DFT results

compound & symmetry & theory & result & observed \\
\hline
TiNiP & P-62m & r²SCAN & Curie temperature 92 K; mean field temperature 109 K; Curie Weiss temperature 109 K; magnon bandwidth 183 meV & - \\
AlCrF5 & Immm & r2SCAN+U & Curie temperature 2.6 K; mean field temperature 5.1 K; Curie Weiss temperature 5.1 K; magnon bandwidth 1.2 meV; spin wave stiffness 0.99 meV Å²; exchange stiffness 0.02 pJ/m & AlCrF5 (phase not stated): Curie-Weiss temperature -3 K (magnetic susceptibility) \\
Li₆CrBr₈ & I4/mmm & r2SCAN+U & Curie temperature 7.8 K; mean field temperature 10 K; Curie Weiss temperature 10 K; magnon bandwidth 3.0 meV; spin wave stiffness 12 meV Å²; exchange stiffness 0.06 pJ/m & - \\
BaFeSi₄O₁₀ & P2₁2₁2 & r2SCAN+U & Curie temperature 0.57 K; mean field temperature 1.0 K; Curie Weiss temperature 1.0 K; magnon bandwidth 0.31 meV; spin wave stiffness 0.45 meV Å²; exchange stiffness 0.00 pJ/m & - \\
LiV6O13 & C2/m & r²SCAN & Curie temperature 242 K; mean field temperature 521 K; Curie Weiss temperature 432 K; magnon bandwidth 959 meV & - \\
Ni₅O₈ & R3̄m & r²SCAN & Curie temperature 386 K; mean field temperature 534 K; Curie Weiss temperature -550 K; magnon bandwidth 166 meV & - \\
Pd₄Au & Immm & r²SCAN & Curie temperature 252 K; mean field temperature 313 K; Curie Weiss temperature 313 K; magnon bandwidth 676 meV & - \\
Ba₃Cr₂O₈ & Cc & r2SCAN+U & Curie temperature 15 K; mean field temperature 21 K; Curie Weiss temperature 21 K; magnon bandwidth 19 meV; spin wave stiffness 44 meV Å²; exchange stiffness 0.17 pJ/m & Ba3Cr2O8 (R-3m): Curie-Weiss temperature -6.6 K (by magnetic susceptibility, on a polycrystal) \\